Computed values

r²SCAN predicts that HfSnSi2O8 (space group P2) (+1% biaxial strain in the (010) plane) has a calculated min. direct gap of 4.280 eV. revPBE predicts that the (11-20) facet of LiNbO3-type LiTaO3 (t_film = 10.2 Å) has a surface ionization potential of 6.77 eV. r²SCAN gives 6H-BaGeO3 a static dielectric constant of 20.7. r²SCAN gives ScVSi (space group P4/nmm) (remark: the magnetic order is undecided) a site magnetic moment (max.) of 0.22 μB, a magnetisation μ_0M of 0.14 T, an unsigned degree of spin polarisation at E_F of 27 % and an energy change from FM to the most stable non-FM ordering of 2.8 meV per magnetic atom. r2SCAN+rVV10 predicts that Na2Li3Hg2Bi5 (space group I4mm) has a magnetic moment per atom of 0.00 μ_B/atom. r²SCAN gives Ca2NpN2 (space group P63/mmc) a density of 5.79 g/cm3, an energy above the convex hull of competing phases of 41 meV atom⁻¹, an atomization energy per atom of 4.80 eV atom⁻¹ and a density of states at the Fermi energy of 0.39 per eV per atom. In experiments on ThAs2 (P4/nmm), the volume is 23.86 Å³/atom (diffraction). r2SCAN+rVV10 predicts that tetragonal ThAs2 has a volume of 23.9 A^3/atom. In experiments on TbN (Fm-3m), the formation enthalpy is -350 kJ/mol (powder, 298 K, oxide melt solution calorimetry). r²SCAN predicts that rock-salt TbN has an enthalpy of formation of -1.94 eV atom⁻¹. r²SCAN gives Mn4Bi3Sb (space group P-6m2) an enthalpy of formation of -0.09 eV atom⁻¹. GGA-PBE predicts that Lu2Hf3O9 (space group P1) has a magnetic moment per atom of 0.00 μ_B/atom. r2SCAN+rVV10 gives KNaV2O6 (space group C2/c) an enthalpy of formation of -2.56 eV atom⁻¹. GGA-PBEsol gives Li2TiO3 (space group Imm2) (temperature: 300) a lattice thermal conductivity along the most conductive direction at 300 K from the Boltzmann transport equation with PBEsol of 13.15 W/m·K, a κ_l,avg (300 K, isotopically pure, BTE, PBEsol) of 9.44 W/m·K, a PBEsol-BTE ratio of four-phonon to total scattering for heat-transporting modes at T = 300 K of 13 % and a thermal-conductivity-weighted median phonon mean free path Λ_50 at 300 K (Boltzmann transport, PBEsol) of 19.0 nm. r2SCAN+rVV10 gives YAgTe2 (space group R-3m) a magnetic moment per atom of 0.00 μ_B/atom. r2SCAN+rVV10 predicts that Y3MgRu2 (space group P4/mmm) has a maximum directional plasma frequency ω_p,max of 4.44 eV and a largest minus smallest principal plasma frequency of 0.10 eV. PBE0@PBE predicts that the (001) facet of HfGeO4 (space group I41/a) (t_film = 10.6 Å) has a calculated band-gap energy of 6.14 eV. r²SCAN gives NiMnSbO6 (space group Cmmm) a magnetic moment per atom of 0.44 μ_B/atom. In experiments on PbF2 (Fm-3m), the formation enthalpy is -161.6 kcal/mol (β, 298 K). HSE06+D3 predicts that PbF2 (space group Fm-3m) has an enthalpy of formation of -2.38 eV atom⁻¹. Experimentally, unstrained Li2Se (Fm-3m) has a volume of 18.05 Å³/atom (diffraction). PET-OMat-S (machine-learned potential) gives antifluorite Li2Se (space group Fm-3m) (-2% biaxial strain in the (111) plane) a volume of 17.5 A^3/atom. When BaTiO3 (tetragonal, P4mm) is measured, the smallest direct gap is 3.05 eV (single crystal, 298 K, from k^2 extrapolation, optical absorption edge). HSE gives rhombohedral BaTiO3 (space group R3m) a calculated min. direct gap of 3.952 eV. PET-MAD-S 1.6 (machine-learned potential) predicts that Tl2InGaSe4 (space group I-42m) has a K_0 of 28 GPa. GGA-PBE predicts that Hf2GeO6 (space group C2) has a density of 7.65 g/cm3 and an atomization energy per atom of 6.70 eV atom⁻¹. GGA-PBEsol gives the (010) surface of AlGa2As3 (space group Cmc21) (6.9 Å film) a surface ionization potential of 5.15 eV. the Bethe-Salpeter equation (on r2SCAN's bands) gives As8O13 (space group R3m) (gap: G0W0) an E_b^BSE (lowest singlet exciton) of 1.812 eV, a splitting between the lowest singlet and the first non-dark singlet of 0.000 meV and a singlet–triplet energy gap ΔE_ST of 427.1 meV. In the lab, ZrO2 (monoclinic, P21/c) shows a mean surface energy of 2.9 J/m² (surface enthalpy, hydrated surface, averaged over facets, calorimetry on nanoparticles). rigid-ion Morse (force field) gives the (110) surface of anatase-type ZrO2 (space group I41/amd) (4.2 Å film) an E_surf of 2.71 J/m2. r²SCAN gives the (041) facet of YSnGe (space group Cmcm) a work function Φ of 4.30 eV. r²SCAN gives KAlSi2O6 (space group P21) (remark: without LO-TO splitting) a maximum zone-center phonon frequency (no LO-TO splitting) of 1149 cm⁻¹. r2SCANh gives CuCo3S4 (space group I-42m) a magnetic moment per atom of 0.25 μ_B/atom. As measured, unstrained Na2S (Fm-3m) has a volume of 23.39 Å³/atom (diffraction). PET-OMAD-S (machine-learned potential) gives antifluorite Na2S (space group Fm-3m) ((001) biaxial strain, ε = -1%) a volume of 22.7 A^3/atom. r2SCAN+U predicts that Sr3Fe4CrO12 (space group C2) has a site magnetic moment (max.) of 3.66 μB, a magnetisation μ_0M of 0.00 T and an energy change from FM to the most stable non-FM ordering of -283 meV per magnetic atom. In the lab, unstrained MgTe (F-43m) shows a band gap of 3.6 eV. HSE06@PBE gives MgTe (space group P63mc) (+3% uniaxial strain along [11-20]) a calculated band-gap energy of 3.15 eV. DFT-LDA gives GaInBN3 (space group P3m1) a harmonic mean of the directional hole effective masses of 0.451 m₀. LAK predicts that Mg2ZnTe3 (space group I-4m2) has an enthalpy of formation of -0.84 eV atom⁻¹.